DFT results

1. BaCaNH [P63mc, No. 186]: r²SCAN+rVV10 net magnetic moment 0.00 μB/atom
2. cesium hexaiodotellurate [Fm-3m, No. 225], at 2 GPa: HSEsol calculated band gap 1.64 eV; vs experiment: Cs2TeI6 (Fm-3m) at ambient pressure: optical gap 1.59 eV (UV-vis reflectance)